DFT results

PaMn2O6 [I4/mmm] by r²SCAN => AFM ordering temperature (T_N) 500 K, magnetic ordering temperature in the mean-field approximation 768 K, Curie-Weiss temperature θ_CW 220 K, energy width of the spin-wave spectrum 175 meV, highest magnon speed 30 km s⁻¹, smallest spin wave velocity 5.6 km s⁻¹
Ta2PbBaO6 [P4/mmm] by GGA-PBEsol => electronic density of states near the Fermi level (within about 0.2 eV) 0.336 states/eV per atom
Au3Pd4Mn [I4/mmm] by r²SCAN (remark: the magnetic order is undecided) => highest magnetic moment on any atom 4.24 μ_B, magnetization 0.44 T, magnitude of the spin polarisation P at the Fermi energy 1 %, energy change from FM to the most stable non-FM ordering 0.0 meV per magnetic atom
Mg2ZnTe3 [Cc] by HSEsol => E_f -0.86 eV atom⁻¹
orthorhombic BeSiN2 [Pna21], Te substituting for Be, 1 in 8 by r²SCAN => substitutional energy 11.08 eV
C9H10ClFO2S [P-1] by r2SCAN+rVV10 => avg. Bader vol. (C) 9.6 Å3, avg. Bader vol. (H) 5.8 Å3, avg. Bader vol. (O) 17.2 Å3, avg. Bader vol. (S) 16.4 Å3, avg. Bader vol. (Cl) 29.0 Å3, avg. Bader vol. (F) 16.5 Å3
Cu2Mg [Fd-3m] by r²SCAN => E_f -0.13 eV atom⁻¹; vs expt.: formation enthalpy = -34.79 kJ/mol (powder, solution calorimetry in liquid aluminium)
PtCoGe4 [R-3m] by r²SCAN => cobalt 3d density of states at the Fermi energy per eV per cobalt atom 0.31, platinum 5d density of states at the Fermi energy per eV per platinum atom 0.10, germanium 4s density of states at the Fermi energy per eV per germanium atom 0.036, germanium 4p density of states at the Fermi energy per eV per germanium atom 0.18
Ni2Co3Cr [C2/m] by r²SCAN => net magnetic moment μ 0.48 μB per atom
RbIn3Br4 [Cmmm] by r2SCAN+SOC => r2SCAN+SOC band gap 1.67 eV
P4/nmm Ba2OTe(001) covered by Fd-3m PrPt2(100) by r2SCAN+rVV10 (remark: this method failed a lab check: work of separation) => ideal work of separation (W_sep) 0.87 J/m²
SnGaAuPdBa [P4/nmm] by r²SCAN => absolute value of the nuclear quadrupole coupling constant of gallium 11.4 MHz, maximum gallium nuclear quadrupole resonance (NQR) frequency 5.68 MHz, electric field gradient V_zz at Sn 6.21 ×10²¹ V/m², η_Q(Sn) 0.00
Ni3Ca2Ba2C5 [C2/m] by r²SCAN => elastic constant C46 -2.1 GPa
ordered HgTe0.5S0.5 [R3m] by r2SCAN+rVV10 => E_f -0.14 eV atom⁻¹
GaIn10Mg4 [I4/m] by r²SCAN => average Bader charge of Mg 1.41 e, average Bader charge of In -0.53 e, average Bader charge of Ga -0.32 e
Mg2Pb3Se5 [R-3m], biaxially strained by +2% in the (11-20) plane, cell otherwise fixed by r²SCAN => strain energy E_s 7.998 meV per atom, average in-plane normal stress (+ tensile, − compressive) 2.413 GPa
MgNa2SiO4 [Pc], calculated at 600 K by r²SCAN => phonon thermal conductivity 3.2 W/(m K), κ_L (isotopically pure) 3.2 W/(m K), κ_ph with boundary scattering for 100 nm grains 2.7 W/(m K), lattice thermal diffusivity α_L 1.1 mm²/s, volumetric heat capacity at constant volume 2.97 MJ/(m³ K), heat-capacity-weighted anharmonic phonon linewidth as a percentage of frequency 5.1
Ac5LaP6 [C2/m] by r2SCAN+rVV10 => first-neighbor distance r(La–P) 3.08 angstrom, first-neighbor distance r(Ac–P) 3.12 angstrom
Mg4Cu3 [I4/mmm] by r²SCAN (remark: metallic, and in good metals electrons carry most of the heat) => bulk-to-shear modulus ratio 1.61, speed of longitudinal sound waves 5.24 km s⁻¹, transverse sound velocity 3.05 km s⁻¹, Debye-averaged speed of sound 3.39 km s⁻¹, Debye temperature (Θ_D) 396 K, lower limit of lattice thermal conductivity 0.97 W/(m K)
SrAu2SnSe4 [I222] by r2SCAN+rVV10 shifted to the HSE06 gap => calculated absorption onset relative to the band gap 0.85 eV, direct absorption onset at α = 10 μm⁻¹ 2.47 eV, coefficient of direct absorption for 589 nm light 0.74 per μm, maximum theoretical PV efficiency for a 0.5-micrometer-thick absorber (direct absorption only) 13.2 %
Cu2NiPt [I4/mmm], neutral Ni antisite on the Cu site, 32 atoms per supercell by r²SCAN (remark: doubtful: the cells may be in different spin or electronic states, so their differences needn't come from the stated change) => electronic density of states near the Fermi level (within about 0.4 eV) 0.895 states/eV per atom
zinc blende GaP, Ga vacancy adjacent to substitutional Mg on the Ga site by HSE (remark: Mg_Ga–v_Ga(0) can rearrange into a lower defect; Mg_Ga–v_Ga can rearrange into a lower defect; v_Ga can rearrange into a lower defect) => pair binding energy (energy released on pairing) for Fermi level at the valence band maximum 0.86 eV, pair binding energy (energy released on pairing) for neutral defects 0.86 eV
tulameenite (CuPt2Fe) by r²SCAN => real relative permittivity (n² − k²) at 633 nm -7.2, imaginary part of the relative permittivity at 633 nm 28
1T-HfS2, S vacancy by r2SCAN+rVV10 with HSE06 band edges (remark: further charges may be stable) => charge-state transition level (+2/+1) referenced to the VBM 1.48 eV, charge-state transition level (+2/+1) under the CBM 0.38 eV
crystalline IrV on an a-Al2O3 substrate, with 7 O/nm² at the interface by r2SCAN with HSE06 band edges (remark: a learned potential made the glass; doubtful) => Schottky barrier Φ_p 3.031 eV
Al2CaSi2O8 [P-3c1] by r²SCAN => frequency of the strongest IR mode 895 1/cm, IR intensity of the most intense mode 2917 km/mol, IR intensity summed over all modes 8871 km/mol, wavenumber of the highest-lying longitudinal polar phonon 1275 1/cm
VUAgO6 [P21/c] by r²SCAN => formation energy relative to the convex hull 0.0 meV per atom, cohesive energy 5.82 eV atom⁻¹, density 6.23 g/cm^3, formation energy with SOC -2.494 eV atom⁻¹
HfTiCu4 [Cmmm] by r²SCAN => plasma frequency 2.99 eV, root mean square (RMS) electron velocity on the Fermi surface 4.22 ×10⁵ m/s, ρλ 23.9 ×10⁻¹⁶ Ω m², smallest principal plasma frequency 1.88 eV, maximum Drude plasma frequency 3.45 eV, product of resistivity and electron mean free path along the most favourable axis 18.0 ×10⁻¹⁶ Ω m²
La4O3Br4 [Pmm2] by r²SCAN => average electron effective mass 1.60 m_0
Cu4Ni2La [I4/mmm] by r²SCAN => shear modulus of elasticity 45.3 GPa, Young's modulus of elasticity 122 GPa, Poisson ratio (ν) 0.34, density 8.61 g/cm^3, inverse volume compressibility 128 GPa, elastic anisotropy index Aᵁ 0.69
GaAuPd2O5 [P21/m] by r²SCAN => E_f -0.84 eV atom⁻¹
PdK2C2 [P-3m1] by HSE => net magnetic moment μ 0.00 μB per atom